Simulation summary

Crystal, Space group, System, Method, Result, observed
CdP4, No. 14, -, PET-OMAD-S (machine-learned potential), softest optical mode frequency at q = 0 (negative if unstable) 24.15 cm^-1; direction-averaged CLTE at 300 K 6.408 ppm/°C; macroscopic Grüneisen parameter at 300 K 0.652; C_p at 300 K 109.05 J/(mol K); S_298.15 149.00 J/(mol K), -
Tb3NS3, No. 62, -, DFT-r2SCAN, heat capacity at 50 K and constant volume 44.1 J/(mol K); heat capacity at 100 K and constant volume 94.5 J/(mol K); heat capacity at 200 K and constant volume 139.3 J/(mol K); heat capacity at 298 K and constant volume 156.1 J/(mol K); heat capacity at 600 K and constant volume 169.4 J/(mol K); heat capacity at 1000 K and constant volume 172.9 J/(mol K), -
CaNiCu, Cm, -, DFT-r2SCAN, formation energy relative to the convex hull 64 meV per atom; cohesion energy 3.60 eV atom⁻¹; DOS at E_F 0.57 per eV per atom; bare electronic specific heat coefficient γ 4.02 mJ/(mol K²); density 4.93 g/cm3, -
NiIr, No. 141, -, DFT-r2SCAN, formation energy relative to the convex hull 0.0 meV per atom; cohesion energy 5.91 eV atom⁻¹; DOS at E_F 0.98 per eV per atom; bare electronic specific heat coefficient γ 4.62 mJ/(mol K²); density 16.83 g/cm3; SOC-corrected formation energy -0.033 eV atom⁻¹, -
1T-ZrTe2, -, -, r2SCAN+rVV10, vibrational entropy at 50 K 18.6 J/(mol K); vibrational entropy at 100 K 52.2 J/(mol K); vibrational entropy at 200 K 97.8 J/(mol K); vibrational entropy at 298 K 126.3 J/(mol K); vibrational entropy at 600 K 177.9 J/(mol K); vibrational entropy at 1000 K 216.0 J/(mol K), "standard entropy = 124.2 J/(mol K) (298.15 K, low-temperature calorimetry)"
BaCu2S2, No. 139, element: Ba, "r2SCAN, harmonic, at constant volume", "molar heat capacity at constant volume at 298 K (harmonic, r²SCAN) 118.5 J/(mol K)", -
Y2ZrO5, No. 62, -, first-order quasi-harmonic phonons in HSE06 (with r2SCAN's k-mesh correction), "HSE06 direction-averaged linear CTE at 300 K 8.7 ppm/°C; linear expansion coefficient α averaged over 300–1000 K with the HSE06 hybrid functional 9.9 ppm/°C; HSE06-calculated mean Grüneisen constant at 300 K 1.70; rate of pressure rise with temperature at constant volume (HSE06, 300 K) 4.69 MPa/K; HSE06-calculated bulk modulus in the Reuss approximation at T = 300 K 176.4 GPa; constant-pressure heat capacity C_p at 300 K (HSE06) 159.2 J/(mol K)", -
TiVMo, No. 74, -, DFT-r2SCAN, formation energy relative to the convex hull 65 meV per atom; cohesion energy 5.03 eV atom⁻¹; DOS at E_F 1.15 per eV per atom; bare electronic specific heat coefficient γ 8.10 mJ/(mol K²); density 6.87 g/cm3, -